Computed values

Calculations on cubic silver thiophosphate [#215] (+1.5% equibiaxial strain in (111)) with HSE06 yield a calculated band gap Eg of 1.18 eV. When unstrained Ag3PS4 (Pmn21) is measured, the optical gap is 2.43 eV (at room temperature, by diffuse reflectance).
With r2SCAN+rVV10, we obtain for monoclinic palladium tin oxide (Pd2SnO6) [#12] (temp. 600 K) a grain-interior phonon thermal conductivity parallel to a at 100 nm grain size of 9.0 W/(m K), an intragranular κ_lat along the b axis (grain size 100 nm) of 27 W/(m K) and a phonon thermal conductivity in the c direction inside one 100 nm grain of 7.7 W/(m K).
Calculations on hexagonal Mg2NiSn intermetallic [#194] with r2SCAN yield a K0 of 77 GPa.
With r2SCAN, we obtain for tetragonal PdPt intermetallic [#141] a net magnetization of 0.36 T and a Fermi-level spin polarization of -40 %.
With r2SCAN, we obtain for trigonal ordered Ti0.25Zr0.75S0.25Se1.75 [#156] (-0.5% equibiaxial strain in (0001)) a calculated lowest direct bandgap of 0.384 eV.
With AFQMC on cohesion (against r2SCAN), we obtain for orthorhombic Mg2PN3 [#36] a cohesive energy correction ΔE_coh from AFQMC of 0.00 eV atom⁻¹.
With r2SCAN, we obtain for trigonal RaNiIO6 [#149] a principal EFG component Vzz at the I site of 3.14 ×10²¹ V/m², an I quadrupolar asymmetry parameter ηQ of 0.48, an absolute value of the nuclear quadrupole coupling constant of iodine of 52.3 MHz, a highest I NQR frequency of 15.0 MHz, a principal EFG component Vzz at the O site of 13.8 ×10²¹ V/m² and an O quadrupolar asymmetry parameter ηQ of 0.32.
Calculations on trigonal sodium bismuth manganese chloride (NaBiMnCl6) [#163] with HSE06 yield a largest absolute integrated magnetization in any Mn atomic sphere of 4.50 Bohr magnetons.
Calculations on monoclinic cesium potassium cadmium bromide (CsKCdBr4) [#11] with r2SCAN+rVV10 yield an atomic volume of 37.2 Å³/atom.
With r2SCAN, we obtain for Ta5NbIr2 [P-4m2] an unscreened free-carrier plasma energy ħω_p of 3.86 eV, a lowest-energy plasmon of 23.15 eV, an absorptance averaged over the solar spectrum in the opaque limit of 36 %, a VLT (10 nm film) of 11 %, a hyperbolic spectral bandwidth Δ(ħω) of 0.00 eV and a ⟨ε2^inter⟩ (800–2500 nm) of 55.
Calculations on monoclinic Sr2HgO2Br2 [#12] with MACE-MPA-0 (machine-learned potential) yield a minimum optical phonon frequency ω_min at the Γ point (imaginary modes negative) of 42.55 cm-1.
With r2SCAN+rVV10 and HSE06, we obtain for triclinic Co(C2H8N2)(C2O4) [#2] a maximum polar LO phonon wavenumber of 3473 cm-1.
With r2SCAN, we obtain for orthorhombic scandium osmium carbide (Sc3OsC4) [#71] a K0 of 203 GPa.
With HSE06, we obtain for Li on Be's site next to a vacancy of Be in wurtzite BeO [P63mc] (remark: Li_Be–v_Be(+1) can rearrange into a lower defect; Li_Be–v_Be can rearrange into a lower defect) an E_bind ((Li_Be-Vac_Be) (q = +1) from Li_Be (q = 0) + Vac_Be (q = +1), energy cost of separating the pair) of 0.27 eV.
With r2SCAN+rVV10, we obtain for the Ca2Ga2O5(010)/cubic ZnS(110) interface an ideal work of separation (W_sep) of 1.22 J/m², a shortest distance across the interface of 1.96 Å and an interface dipole barrier of -0.82 eV.
Calculations on monoclinic C7H10O4S2 [#9] with HSE06 yield a calculated band gap Eg of 4.36 eV.